Calculated properties

* half-Heusler MgAuSn (space group F-43m): r²SCAN atomic volume 22.2 Å³ per atom [measured: volume = 21.95 Å³/atom (diffraction)]
* Sr2AgAuO4 (space group C2/m), electrons: r²SCAN + spin-orbit coupling highest power factor normalised by the relaxation time at 300 K 16 ×10¹⁰ W/(m K² s), highest power factor normalised by the relaxation time at 600 K 41 ×10¹⁰ W/(m K² s), highest power factor normalised by the relaxation time at 900 K 61 ×10¹⁰ W/(m K² s)